{"formula": "Ba2IClF2", "sg": "P4mm, #99", "xc": "r2SCAN+rVV10 shifted to the HSE06 gap", "energy at which direct absorption first reaches 1 per micrometre [eV]": 5.69, "calculated blueshift of the absorption onset from the bandgap [eV]": 0.08, "energy at which direct absorption first reaches 10 per micrometre [eV]": 6.57, "direct absorption coefficient at 589 nm [per μm]": 0.00, "ideal solar cell efficiency for a 0.5 μm thick absorber with direct absorption only [%]": 0.0}
{"formula": "CuSeO4", "sg": "Pnma", "xc": "r2SCAN meta-GGA", "largest spin magnetic moment in an atom-centered sphere [μ_B]": 0.69, "mean spin-splitting energy over the uppermost 1 eV of the occupied bands [eV]": 0.018, "mean spin-splitting energy over the first 1 eV of the unoccupied bands [eV]": 0.002, "stabilization energy of the best altermagnetic state over the best competing magnetic state [meV per magnetic atom]": 1.5, "experimental value": "ordered moment 0.9 μB (for Cu, give or take 0.1, at 7.2 K, by neutron diffraction, on a powder)"}
{"formula": "SrLa3MgAlO8", "sg": "Amm2", "xc": "r2SCAN meta-GGA", "Vzz(Sr) [×10²¹ V/m²]": -4.32, "EFG asymmetry parameter η at the Sr site": 0.18, "Sr quadrupolar coupling constant CQ (absolute value) [MHz]": 31.8, "highest Sr NQR frequency [MHz]": 5.29, "Vzz(Mg) [×10²¹ V/m²]": 2.32, "EFG asymmetry parameter η at the Mg site": 0.03}
{"formula": "Ta2NiBe16 (01-12) surface", "sg": "R3m, #160", "case": "non-spin-polarized", "xc": "r2SCAN meta-GGA", "surface energy γ [J/m2]": 2.85}
{"formula": "C16H30Si2", "sg": "P-1", "case": "at 1 GPa", "xc": "non-SCC DFTB+LJ (tight binding)", "remark": "doubtful", "hole effective mass mh* harmonically averaged over directions [m0]": 8.214}
{"formula": "natalyite (NaVSi2O6)", "xc": "r2SCAN+U", "me* at 4° from a [m0]": 21, "electron effective mass along b [m0]": 28}
{"formula": "MgZnTe2", "sg": "Pmn21, #31", "xc": "r2SCAN+rVV10", "volume per atom [Å3/atom]": 30.7}
{"formula": "Ni6PdPt", "sg": "Fm-3m, #225", "case": "double counting: fixed, bands: r2scan, kelvin: 600", "xc": "r2SCAN+DMFT at 600 K with a fixed double counting", "proportion of states on the magnetic ions at the poorer edge of the DMFT band gap, defined as 0 if the gap is absent or set by a broad band [%]": 0.00}
{"formula": "Sr2InBi4", "sg": "P-4m2", "xc": "r2SCAN+rVV10", "Vzz(Sr) [×10²¹ V/m²]": -2.55, "EFG asymmetry parameter η at the Sr site": 0.23, "Sr quadrupolar coupling constant CQ (absolute value) [MHz]": 18.8, "highest Sr NQR frequency [MHz]": 3.13, "Vzz(In) [×10²¹ V/m²]": -1.44, "EFG asymmetry parameter η at the In site": 0.00}
{"formula": "K3Bi3SnS8", "sg": "R-3m, #166", "xc": "HSE06 hybrid DFT", "calculated direct gap Eg^dir [eV]": 2.54, "calculated band gap including spin-orbit coupling [eV]": 1.73, "calculated direct gap Eg,dir with spin-orbit coupling included [eV]": 2.27}
{"formula": "LaNiGe", "sg": "P-6m2, #187", "xc": "GGA-PBEsol", "DOS within ~0.2 eV of EF [states/eV per atom]": 0.943, "average electron speed at the Fermi level [10⁵ m/s]": 2.924, "polycrystalline shear modulus in the Voigt-Reuss-Hill approximation [GPa]": 22.01, "Young's modulus (Voigt–Reuss–Hill average) [GPa]": 61.29, "elastic stiffness constant C11 [GPa]": 137.4, "elastic stiffness constant C12 [GPa]": 100.8}
{"formula": "BaPmAgTe3", "sg": "Cmcm, #63", "xc": "r2SCAN+rVV10", "electron density-of-states effective mass [m0]": 0.66, "effective density of states at the conduction band edge at 300 K [per cm³]": 1.3e+19, "spacing of the two lowest CBs [eV]": 0.22, "hole mass [m0]": 0.49, "effective hole mass for density of states calculations [m0]": 0.58, "effective DOS Nv (T = 300 K) [per cm³]": 1.1e+19}
{"formula": "Pt2ZrO4 (100) surface", "sg": "I41/a, #88", "xc": "r2SCAN meta-GGA", "surface energy γ [J/m2]": 1.19}
{"formula": "Pnma Ca3SiO(001)/Pm-3m SrTiO3(110), fit 2", "xc": "r2SCAN+rVV10", "work of separation [J/m2]": 1.08, "minimum distance across the interface d_min [Å]": 2.30}
{"formula": "Pd2GeSi", "sg": "Pmc21, #26", "xc": "HSE06 hybrid DFT", "calculated VBM–CBM gap [eV]": 0.00}
{"formula": "SrGeTeO6", "sg": "P312, #149", "xc": "r2SCAN meta-GGA", "electron effective mass m* [m0]": 0.49}